HISS predicts that PtNi3Al4 [Im-3m] has a computed energy band gap of 0.00 eV.
DFT-HSE06 predicts that Cu$_6$AlGe [P$\bar{6}$m2, no. 187] has a computed energy band gap of 0.00 eV.
LAK predicts that IrSnSe$_4$ [P$\bar{1}$, no. 2] has a computed energy band gap of 0.00 eV.
MS1 gives Cu$_2$HgTiS$_4$ [I$\bar{4}$2m, no. 121] (+2.25% uniaxial strain along [100]) a computed energy band gap of 0.40 eV.
DFT-HSE06 gives CuMg$_2$CoN$_2$ [Pmmm, no. 47] a computed energy band gap of 0.00 eV.
PBE0@PBE gives KAsHf$_2$O$_6$ [Amm2, no. 38] (at 3 GPa) a computed energy band gap of 5.82 eV.
DFT-r2SCAN predicts that Ba2LaTaO6 [P21/c] has a computed energy band gap of 4.13 eV.
r2SCAN-L gives Nb$_5$Cr [Cmmm, no. 65] a computed energy band gap of 0.00 eV.
r2SCAN0 gives ordered Mg$_{0.25}$Hg$_{0.5}$Zn$_{0.25}$Te [Pmm2, no. 25] a computed energy band gap of 2.04 eV.
rVV10 predicts that MgZn2Cl6 [C2/m] has a computed energy band gap of 3.87 eV.
HISS gives Sc$_3$S$_2$(11$\bar{2}$0) surface [R$\bar{3}$m, no. 166] (5.3 Å film) a computed energy band gap of 0.00 eV.
DFT-HSE06 predicts that SrCu$_4$Ge$_3$ [P4/mmm, no. 123] has a computed energy band gap of 0.00 eV.
DFT-HSE06 predicts that BiMnF5 [C2/c] has a computed energy band gap of 4.18 eV.
DFT-HSE06 predicts that Tl6CdCl8 [Fm-3m] has a computed energy band gap of 3.25 eV.
DFT-HSE06 gives BaRh$_3$Zn$_2$ [P6/mmm, no. 191] a computed energy band gap of 0.00 eV.
HSE12s predicts that Mg$_4$RhAg [P4/mmm, no. 123] has a computed energy band gap of 0.00 eV.
r2SCAN+rVV10 gives Fr$_2$AgAsCl$_6$ [Fm$\bar{3}$m, no. 225] (+1.2% biaxial strain in the (001) plane) a computed energy band gap of 1.38 eV.
BEEF-vdW predicts that spinel cadmium iron oxide has a computed energy band gap of 0.70 eV. Measurements on CdFe2O4 (Fd-3m) find a band gap of 2.3 eV.
DFT-HSE06 predicts that CuAuGa$_2$S$_4$ [I$\bar{4}$, no. 82] has a computed energy band gap of 1.63 eV.
DFT-HSE06 predicts that FeSbTe [P2$_1$/c, no. 14] has a computed energy band gap of 0.73 eV.
DFT-r2SCAN predicts that Ruddlesden–Popper NaLaTiO$_4$(100) surface (9.4 Å film) has a computed energy band gap of 2.93 eV.
DFT-r2SCAN predicts that Y$_2$SnTe$_4$(001) surface [C2/m, no. 12] (13.5 Å film) has a computed energy band gap of 0.75 eV.
DFT-HSE06 gives Tl2VBr5Cl [I4mm] a computed energy band gap of 1.55 eV.
TPSSh gives Ba2AgAuSb2 [Pc] a computed energy band gap of 0.24 eV.
r2SCAN+U gives SrZnO$_2$ (strontium zincate) [Cmcm, no. 63] a computed energy band gap of 1.73 eV. As measured, SrZnO2 (Pnma) has a band gap of 3.95 eV (nanostructure, optical absorption edge).
DFT-HSE06 predicts that AlIn3N2PAs [P1] has a computed energy band gap of 0.92 eV.
DFT-PBEsol gives Ni$_3$Sn(100) surface [I4/mmm, no. 139] (3.8 Å film) a computed energy band gap of 0.00 eV. In the lab, bulk Ni3Sn (P63/mmc) shows a band gap of 0 eV (a metal, no gap).
HSE06+D3 predicts that C$_4$H$_{12}$Br$_4$FeAs [F$\bar{4}$3m, no. 216] (at 2 GPa) has a computed energy band gap of 2.94 eV.
PBEsol+DMFT predicts that TiCr2Ag9 [P4/mmm] has a computed energy band gap of 0.00 eV.
DFT (LDA) predicts that Ti$_5$Co$_2$ [C2/c, no. 15] (at 5 GPa) has a computed energy band gap of 0.00 eV.
DFT-HSE06 predicts that Rh$_3$Se$_2$ [C2/c, no. 15] has a computed energy band gap of 0.00 eV.
DFT-HSE06 predicts that Al3SiCP2N [P1] has a computed energy band gap of 0.57 eV.